Lattice constant a: theory against experiment

### K3FeO2 (P41212)
| source | value | notes |
|---|---|---|
| PBEsol | 6.045 Å | calculated |
| expt. | 6.041 Å | diffraction |
| expt. | 6.042 Å | X-ray powder diffraction |

### Li4UO5 (I4/m)
| source | value | notes |
|---|---|---|
| r²SCAN | 6.689 Å | calculated |
| HSE06 | 6.68 Å | calculated |
| PBEsol | 6.683 Å | calculated |
| expt. | 6.72 Å | 298 K, powder X-ray diffraction |
| expt. | 6.736 Å | 298 K, powder neutron diffraction |
| expt. | 6.721 Å | tetragonal |

### CaGeN2 (I-42d)
| source | value | notes |
|---|---|---|
| PBEsol | 5.416 Å | calculated |
| expt. | 5.426 Å | chalcopyrite |

### Ti4CrBi2 (I4/mcm)
| source | value | notes |
|---|---|---|
| PBE | 10.56 Å | calculated |
| expt. | 10.516 Å | X-ray diffraction |

### calcite-type FeBO3 (R-3c)
| source | value | notes |
|---|---|---|
| PBE0 | 4.618 Å | calculated |
| PBEsol | 4.612 Å | calculated |
| HSE06 | 4.619 Å | calculated |
| BEEF-vdW | 4.679 Å | calculated |
| LDA | 4.419 Å | calculated |
| vdW-DF-cx | 4.629 Å | calculated |
| r²SCAN | 4.624 Å | calculated |
| PBE | 4.66 Å | calculated |
| expt. | 4.628 Å | calcite type, 298 K, X-ray powder diffraction |
| expt. | 4.626 Å | calcite structure |

### Ba6In5N (R-3c)
| source | value | notes |
|---|---|---|
| PBE | 8.28 Å | calculated |
| expt. | 8.234 Å | 293 K, diffraction |

### pyrochlore Ru2Hg2O7
| source | value | notes |
|---|---|---|
| PBE | 10.29 Å | calculated |
| expt. | 10.199 Å | cubic pyrochlore, 300 K, powder XRD |
| expt. | 10.201 Å | 293 K, diffraction |

### UGa3 (Pm-3m)
| source | value | notes |
|---|---|---|
| PBEsol | 4.198 Å | calculated |
| expt. | 4.26 Å | AuCu3-type cubic, quoted from earlier work |